With r²SCAN+rVV10, we obtain for Al2Te5 (space group C2/m) a hole effective mass in the heaviest direction of 1.41 m_e, a splitting between the top two valence bands at the VBM of 0.40 eV, a minimum CB to CB+1 separation ΔE_min around the CBM of 0.34 eV, a smallest energy separation to the next band among states near the valence band maximum of 0.23 eV and an average in-plane hole effective mass of 0.41 m_e.
Calculations on PoSeS (space group Cm) with r²SCAN+D4 yield a calculated E_gap of 1.05 eV.
Calculations on Ag5Cl7 (space group P1) with HSE06 hybrid DFT yield a net magnetic moment μ of 0.00 Bohr magnetons per atom.
Calculations on Li₅Hg₂Bi₅ (space group I4mm) (wavelength: 1000, thickness: 10) with r²SCAN+rVV10 yield a minimum plasma frequency over polarization directions of 2.59 eV, an optical reflectivity at a wavelength of 1000 nm of 85 %, a −ε′/ε″ (1000 nm) of 2.09, a CIELAB L* of 94, a colour coordinate a* of 1 and a b* of 3.
Calculations on hexagonal moly disilicide with HSE06 hybrid DFT yield a calculated E_gap of 0.54 eV.
Calculations on AgAu(SeO₄)₂ (space group P1) with r²SCAN+rVV10 yield a cell volume per atom of 14.2 Å³/atom.
With r2SCAN meta-GGA, we obtain for LiTlO (space group Pmmn) a CBM effective mass of 0.47 m_e.
With r2SCAN meta-GGA, we obtain for Rb₆W₂MoO₁₂ (space group Fddd) a net magnetic moment μ of 0.00 Bohr magnetons per atom.
With r2SCAN meta-GGA, we obtain for PbCu₆O₈ (space group Fm3̄m) a cell volume per atom of 13.1 Å³/atom.
Calculations on LaPdSb2 (space group P4/nmm) with DFT (PBEsol) yield a crystal density of 8.18 g/cm3 and an electronic DOS g(E_F) of 0.76 per eV per atom.
Calculations on Mg2PtO4 (space group Pbam) with r2SCAN meta-GGA yield a cell volume per atom of 10.2 Å³/atom.
Calculations on LuPt₃ (space group Pm3̄m) (with the lattice vectors of ScPt₃) with DFT (PBEsol) yield a DOS within ~0.2 eV of E_F of 0.639 states/eV per atom and a Fermi-surface average of v_F of 4.156 10⁵ m/s.
With r2SCAN meta-GGA, we obtain for chalcopyrite BeCN₂ (space group I4̄2d) a TDDFT absorption depth at 30.4 nm of 21.1 nm, a TDDFT absorption depth at 58.4 nm of 4.7 nm, a reflectivity at 30.4 nm (TDDFT) of 3.35 % and a reflectivity at 58.4 nm (TDDFT) of 32.9 %.
Calculations on La2Sn2O7 (space group Fd-3m) (temperature: 300, grain: 20, mass of: Sn, mass: 27.0) with Boltzmann equation in r²SCAN, with Sn's mass set to 27 yield an average lattice thermal conductivity at room temperature (BTE, r2SCAN) with the atomic mass of one element changed of 7.17 W m⁻¹ K⁻¹, a maximum directional κ_L at room temperature from the r2SCAN phonon Boltzmann transport equation with one element's mass modified of 7.17 W m⁻¹ K⁻¹, a smallest principal component of the lattice thermal conductivity tensor at room temperature from the Boltzmann transport equation with r²SCAN and a modified mass for one element of 7.17 W m⁻¹ K⁻¹, a lattice thermal conductivity anisotropy κ_max/κ_min at room temperature with one element's mass changed (BTE, r2SCAN) of 1.00, an orientationally averaged lattice thermal conductivity κ_l at room temperature with monoisotopic elements and mass substitution on one species (Peierls–Boltzmann equation, r2SCAN) of 7.20 W m⁻¹ K⁻¹ and an average frequency-normalised phonon broadening at room temperature from Boltzmann transport in r2SCAN with a modified mass for one element of 2.0 %.
With HSE06 with charge correction, with the valence edge from PBE+U shifted to HSE06, we obtain for the Ba–P complex in 10-nm-thick Ga₁₉In₁₇N₃₆ a defect level position above E_v of 1.549 eV.
In experiments on Cr2O3(H2O) (phase not stated), the formation enthalpy is -360 kcal/mol (298 K). Calculations on alpha-chromium oxide hydroxide (space group R3m) with DFT (PBE) yield an enthalpy of formation of -1.62 eV atom⁻¹.
Calculations on the (110) surface of Y2Sc2InN5 (space group I4/mmm) (9.5 Å film) with DFT-LDA yield a calculated E_gap of 0.71 eV.
Measurements on unstrained SiC (F-43m) find a volume of 10.35 Å³/atom (diffraction). With MS2, we obtain for 3C-carborundum (under uniaxial strain of -2.4% in the [110] direction) a cell volume per atom of 10.1 Å³/atom.
Calculations on OsTa₃S₆ (space group P6₃22) with r2SCAN meta-GGA yield a bulk modulus B of 131 GPa.
With r²SCAN+rVV10, we obtain for KInClF3 (space group Cmcm) a CBM effective mass of 0.63 m_e.
Calculations on the SrPd₂As₂(100) surface (space group I4/mmm) (thickness t = 8.7 Å) with r2SCAN meta-GGA yield a work function of 3.94 eV.
Calculations on Zn₃PI₃ (space group R3m) with DFT (PBE) yield a net magnetic moment μ of 0.00 Bohr magnetons per atom.
With HSE06 hybrid DFT, we obtain for K₃Cd₂ZnSb₃ (space group P6̄2m) a calculated minimum vertical gap between the valence and conduction bands of 0.78 eV.
With r²SCAN+rVV10, we obtain for Cs3SbBr6 (space group R-3c) an enthalpy of formation of -1.53 eV atom⁻¹.
Calculations on VRh3 (space group Pm-3m) with r2SCAN meta-GGA yield a net magnetic moment μ of 0.00 Bohr magnetons per atom.
Calculations on potassium auride oxide (space group Cmcm) with r2SCAN meta-GGA yield a crystal density of 3.89 g/cm3 and a cohesive energy per atom of 2.56 eV atom⁻¹.
With HSE06@PBE, we obtain for NaLi₂Bi (space group Fm3̄m) a calculated smallest valence-to-conduction band gap at the same k-point of 1.169 eV.
Calculations on Cs₄NaGaO₄ (space group I222) with HSE06 hybrid DFT yield a calculated E_gap of 3.88 eV.
Calculations on KTl₂GaF₆ (space group Fm3̄m) with r2SCAN meta-GGA yield a clamped-ion permittivity ε_∞ computed with the r2SCAN functional of 2.74.
Calculations on SrAlSn (space group P63mc) with r2SCAN meta-GGA yield a cell volume per atom of 29.5 Å³/atom.
In experiments on ZnSe (F-43m), the shear modulus is 29.1 GPa, the Young's modulus is 70.3 GPa (polycrystal, CVD), the C11 is 80.96 GPa (cubic, single crystal, 298 K), the C12 is 48.81 GPa (single crystal), the C44 is 44.1 GPa (298 K) and the Poisson's ratio is 0.28 (sphalerite, CVD material). Calculations on zinc-blende ZnSe (space group F-43m) with DFT (PBEsol) yield a G_H of 29.11 GPa, a VRH-averaged elastic modulus E of 76.06 GPa, a single-crystal elastic constant C11 of 89.94 GPa, a single-crystal elastic constant C12 of 53.33 GPa, a single-crystal elastic constant C44 of 39.72 GPa and a Poisson's ratio (Hill) of 0.307.
Calculations on FrFeF₄ (space group Pmma) with r²SCAN+U fit to orders yield a magnon bandwidth from energy mapping of 39 meV, a paramagnetic Curie temperature θ_p by total-energy mapping of magnetic orders of -389 K, a magnon velocity from energy mapping of 17.2 km/s and a mean-field Néel temperature T_N from energy mapping of 379 K.